Formula	Space group	Case	Theory	Result	observed
tetragonal Ti3Pd5	P4/mmm	-	r²SCAN, from the optical spectrum	Drude plasma frequency 3.76 eV	-
CdSc2Se4	-	free-standing 2D crystal, bilayer, parallel stacking, Se over Sc	PET-OMat-S+D3(BJ) (machine-learned potential)	interlayer binding energy of the bilayer 0.332 J/m2	-
trigonal Sc3Be8P8	P-3m1	-	r2SCAN	E_hull (compound itself excluded from the hull) 5 meV atom⁻¹; total density of states (TDOS) at E_F 0.23 per eV per atom	-
SrBiO2I	Cmcm	-	r²SCANh	calculated VBM–CBM gap 3.97 eV	-
tetragonal Zn3S2F2	I-4m2	-	r2SCAN	magnetization M 0.00 μ_B/atom	-
tetragonal InAl2N3	I-4m2	under biaxial strain of -1.5% in the (001) plane	PBEsol	strain energy 3.712 meV atom⁻¹; half-trace of the in-plane stress tensor (compression negative) -3.342 GPa	-
rhombohedral BiSb2TeBr	R3m	-	rev-vdW-DF2	formation energy per atom -0.25 eV per atom	-
Ba2RhH5	P4/nmm	-	HSE06	calculated smallest valence-to-conduction band separation at the same k-point 0.89 eV	-
monoclinic ordered Na0.2Li0.8F	C2/m	-	r2SCAN	formation energy per atom -3.09 eV per atom	-
orthorhombic PaIr	Cmcm	-	r2SCAN	magnetization M 0.00 μ_B/atom	-
O3-LiCoO2	-	pressure: 6 GPa	PBEsol	lowest zone-center optical phonon frequency (negative if imaginary) 276.7 cm^-1; directionally averaged lattice thermal conductivity κ_L at 300 K 37.89 W/m-K; κ_lat ⊥ c at 300 K 51.42 W/m-K; lattice thermal conductivity parallel to c (300 K) 10.83 W/m-K; average lattice thermal conductivity of the isotopically pure crystal at 300 K 38.68 W/m-K	LiCoO2 (R-3m) at ambient pressure: thermal conductivity = 4 W/(m K) (polycrystal, 280 K, steady-state)
cubic K2CaGeCl6	Fm-3m	-	the Bethe-Salpeter equation (on r²SCAN's bands)	S_1 exciton binding energy (BSE) 0.814 eV; splitting between the lowest singlet and the lowest bright exciton 0.000 meV; total oscillator strength f_tot of the first bright exciton 6.48 per nm³; first bright exciton's oscillator strength in its most strongly absorbed polarisation 6.5 per nm³; E(S_1) − E(T_1) 1086.4 meV	-